## trigonal magnesium germanium nitride (MgGeN2) in P3m1, +1.5% (0001) biaxial strain
r2SCAN+D3(BJ) results
total energy per atom referenced to zero strain: 5.580 meV per atom
mean in-plane stress σ∥ (positive = tensile): 4.949 GPa

## orthorhombic CoSeBr2 in Fdd2
r2SCAN+rVV10 results
mean atomic volume: 23.7 A^3/atom

## YCu in Pm-3m, (111) surface
PBE results
surface energy per unit area: 1.19 J m-2

## hexagonal CsPrS2 in P6_3/mmc
PBE results
mass per unit volume: 4.36 g cm⁻³
decomposition energy ΔEd (compound minus competing phases): -139 meV per atom

## SrBe2N2 in I4/mcm
WC results
computed band gap: 1.92 eV

## rhombohedral Li2MgIn2 in R-3m
r2SCAN results
spectral bandwidth of optical hyperbolicity: 0.00 eV
CIELAB chroma: 0.00
lightness in CIE L*a*b* colour space: 87
a* (+ red, − green): 0.00
CIE 1976 colour parameter b*: 0.00
lowest plasma energy ħω_p over all polarisations: 4.76 eV

## w-boron nitride in P6_3mc, -1.2% (10-10) biaxial strain
PBEsol on HSE06 bands + spin-orbit coupling results
electron mobility (directional average, 300 K): 3251 cm²/Vs
average electron mobility in the strained plane at 300 K: 3507 cm²/Vs
300 K electron mobility, perpendicular to the plane of strain: 2737 cm²/Vs
directionally averaged hole mobility at 300 K: 894.5 cm²/Vs
average hole mobility in the strained plane at 300 K: 1076 cm²/Vs
hole mobility perpendicular to the strained plane at 300 K: 531.7 cm²/Vs
experimental value: BN (cubic, F-43m): hole mobility 500 cm²/(V s) (300 K, p-type, acceptor concentration 5e18 cm-3); unstrained BN (cubic, F-43m): electron mobility 200 cm²/(V s) (300 K)

## LiCrMo2O8 in P2
r2SCAN+U results
maximum local magnetic moment: 2.34 Bohr magnetons
μ_0M_s: 0.00 T
E(lowest non-FM order) − E(FM): -4 meV per magnetic atom
experimental value: LiCrMo2O8 (P-1): ordered moment 2.3 μB (for Cr, low-temperature neutron diffraction)

## monoclinic niobium dioxychloride (NbO2Cl) in P2_1/m
the Bethe-Salpeter equation (on r2SCAN's bands) results
Bethe-Salpeter binding energy Eb of the first singlet exciton: 0.405 eV
energy separation from S1 to the first bright excitonic state: 0.000 meV
energy spacing from the lowest singlet exciton (S1) to the first nondark one: 0.000 meV
total oscillator strength of the lowest bright exciton: 0.11 per nm³
oscillator strength of the first bright exciton along its strongest polarization direction: 0.3 per nm³
ΔEST: 23.7 meV

## NV⁻ in 3C-SiC with back Sn, 1.9% ¹³C and 2.7% ²⁹Si
r2SCAN broken-symmetry total energies results
singlet–triplet gap (ES − ET): 0.16 eV

## orthorhombic disodium disilicate (Na2Si2O5) in Pna2_1
Boltzmann equation in r2SCAN results
r2SCAN BTE coherent share of κ_lat at 300 K: 20 %
directionally averaged lattice contribution to the thermal conductivity at 300 K (DFT, r2SCAN): 3.11 W/m-K
max/min LTC anisotropy at 300 K (DFT-r2SCAN + BTE): 2.85
minimum principal component of κph(300 K) from the BTE at the r²SCAN level: 1.60 W/m-K
mean relative phonon linewidth at 300 K (r2SCAN): 2.8 %

## tetragonal SnZn2O3 in I4/mmm
PBEsol results
mean atomic volume: 12.2 A^3/atom

## tetragonal La2MgO4 in I4/mmm
r2SCAN results
mass per unit volume: 5.92 g cm⁻³
decomposition energy ΔEd (compound minus competing phases): 133 meV per atom
E_coh: 6.34 eV per atom

## Ac3AlN in Pm-3m
r2SCAN results
mean atomic volume: 30.1 A^3/atom

## SnSi3 in Fmm2, +1% biaxial strain in the (001) plane
PW91 results
remark: doubtful: the gap is so narrow that the bands may be crossed or inverted
computed band gap: 0.14 eV

## alpha-Ti in P63/mmc, -3.6% biaxial strain in the (0001) plane, other dimensions held
LDA results
DOS near EF (about ±0.2 eV): 1.066 states/eV per atom
direction-averaged Drude plasma frequency: 4.032 eV
basal-plane Drude plasma energy ħω_p: 3.862 eV
c-axis Drude plasma frequency: 4.351 eV
ρ0λ averaged over transport directions: 10.80 10⁻¹⁶ Ω m²
basal-plane ρλ: 12.68 10⁻¹⁶ Ω m²
experimental value: unstrained Ti (P63/mmc): plasma energy 2.52 eV (Drude fit by eye to infrared optical constants)

## tetragonal BaIrGe2Sb in I4mm
r2SCAN results
mass per unit volume: 8.56 g cm⁻³
decomposition energy ΔEd (compound minus competing phases): 44 meV per atom
E_coh: 4.50 eV per atom
electronic DOS g(EF): 0.30 per eV per atom

## orthorhombic CsZnAlSe3 in P222_1
HSE06 results
computed band gap: 2.56 eV

## tetragonal Gd2SnGe2 in P4/mbm
r2SCAN results
ΔEf: -0.76 eV per atom

## L12 LaPd3 in Pm-3m
PBEsol results
ρ(300 K): 7.4 micro-ohm cm

## rhombohedral Sn3SF4 in R3
r2SCAN results
frequency of the highest optical mode at q = 0 neglecting LO–TO splitting: 424 cm-1

## monoclinic CaBe2(PO4)2 in P2_1/c
HSE06 results
computed band gap: 7.87 eV

## hexagonal BaAgP in P6_3/mmc
r2SCAN with spin-orbit coupling results
E_inv (r2SCAN, negative for inverted bands): 0.84 eV

## monoclinic YBC in C2/m
r2SCAN results
mass per unit volume: 4.40 g cm⁻³
electronic DOS g(EF): 0.211 per eV per atom